First-principles data

PET-OMAD-S (machine-learned potential) predicts that GaCu₂PtSc₄ [#166] has an elastic constant C44 of 40.55 GPa, a Poisson's ratio (Hill average) of 0.305, a longitudinal speed of sound in a polycrystal of 4.828 km/s, a transverse speed of sound in a polycrystal of 2.557 km/s and an elastic Debye temperature of 330.0 K. PET-OMat-S (machine-learned potential) gives La₂Ca₃ [#166] an elastic constant C44 of 7.20 GPa, a Poisson's ratio (Hill average) of 0.303, a longitudinal speed of sound in a polycrystal of 3.137 km/s, a transverse speed of sound in a polycrystal of 1.667 km/s and an elastic Debye temperature of 161.9 K. PET-OMAD-S (machine-learned potential) gives VTi₃C₂N₂ [#166] an elastic constant C44 of 198.3 GPa, a Poisson's ratio (Hill average) of 0.240, a longitudinal speed of sound in a polycrystal of 9.554 km/s, a transverse speed of sound in a polycrystal of 5.588 km/s and an elastic Debye temperature of 878.1 K. PET-OMAD-S (machine-learned potential) gives SnPdCa₂ [#123] an elastic constant C44 of 32.40 GPa, a Poisson's ratio (Hill average) of 0.275, a longitudinal speed of sound in a polycrystal of 3.886 km/s, a transverse speed of sound in a polycrystal of 2.165 km/s and an elastic Debye temperature of 249.7 K. PET-OMat-S (machine-learned potential) gives TiIr4Al3 [I4/mmm] an elastic constant C44 of 109.0 GPa, a Poisson's ratio (Hill average) of 0.295, a longitudinal speed of sound in a polycrystal of 5.286 km/s, a transverse speed of sound in a polycrystal of 2.852 km/s and an elastic Debye temperature of 391.8 K. PET-OMAD-S (machine-learned potential) gives hcp Ir [#194] an elastic constant C44 of 127.1 GPa, a Poisson's ratio (Hill average) of 0.288, a longitudinal speed of sound in a polycrystal of 5.134 km/s, a transverse speed of sound in a polycrystal of 2.802 km/s and an elastic Debye temperature of 385.7 K. As measured, Ir (A1 (fcc), Fm-3m) has a Poisson's ratio of 0.262. As measured, Ir (Fm-3m) has a longitudinal speed of sound of 5285 m/s, or 5.285 km/s (polycrystal, 293 K). As measured, Ir (cubic, Fm-3m) has a transverse speed of sound of 3.14 km/s (0 K). As measured, Ir (phase not stated) has a Debye temperature of 420 K (low temperature limit). MACE-MPA-0 (machine-learned potential) gives CdZrO3 [R-3c] an elastic constant C44 of 54.90 GPa, a Poisson's ratio (Hill average) of 0.338, a longitudinal speed of sound in a polycrystal of 6.167 km/s, a transverse speed of sound in a polycrystal of 3.054 km/s and an elastic Debye temperature of 428.8 K. MACE-MPA-0 (machine-learned potential) gives Li₂MgGeS₄ [#121] an elastic constant C44 of 23.55 GPa, a Poisson's ratio (Hill average) of 0.292, a longitudinal speed of sound in a polycrystal of 5.200 km/s, a transverse speed of sound in a polycrystal of 2.819 km/s and an elastic Debye temperature of 339.0 K. PET-OMat-S (machine-learned potential) gives AuCuGa4 [P4/mmm] an elastic constant C44 of 30.92 GPa, a Poisson's ratio (Hill average) of 0.361, a longitudinal speed of sound in a polycrystal of 3.584 km/s, a transverse speed of sound in a polycrystal of 1.671 km/s and an elastic Debye temperature of 213.2 K. DFT-PBEsol predicts that SnAgLiN₂ [#115] has an elastic constant C44 of 23.68 GPa, a Poisson's ratio (Hill average) of 0.312, a longitudinal speed of sound in a polycrystal of 4.875 km/s, a transverse speed of sound in a polycrystal of 2.546 km/s and an elastic Debye temperature of 353.9 K. PET-MAD-S 1.6 (machine-learned potential) predicts that CsLaTe2 [R-3m] has an elastic constant C44 of 17.48 GPa, a Poisson's ratio (Hill average) of 0.243, a longitudinal speed of sound in a polycrystal of 2.924 km/s, a transverse speed of sound in a polycrystal of 1.703 km/s and an elastic Debye temperature of 160.0 K. PET-OMAD-S (machine-learned potential) predicts that wurtzite GaAs [P63mc] has an elastic constant C44 of 30.46 GPa, a Poisson's ratio (Hill average) of 0.262, a Vickers hardness (empirical estimate) of 5.546 GPa, a longitudinal speed of sound in a polycrystal of 4.643 km/s, a transverse speed of sound in a polycrystal of 2.636 km/s and an elastic Debye temperature of 308.1 K. Experimentally, GaAs (F-43m) has a Poisson's ratio of 0.24, a Knoop hardness of 7.35 GPa (Knoop microindentation), a longitudinal speed of sound of 5.24 km/s and a transverse speed of sound of 3.35 km/s (300 K). Experimentally, GaAs (cubic, F-43m) has a Debye temperature of 345 K (300 K). DFT-PBEsol gives AlFeMnMo [#216] an elastic constant C44 of 125.9 GPa, a Poisson's ratio (Hill average) of 0.283, a longitudinal speed of sound in a polycrystal of 7.248 km/s, a transverse speed of sound in a polycrystal of 3.989 km/s and an elastic Debye temperature of 575.8 K.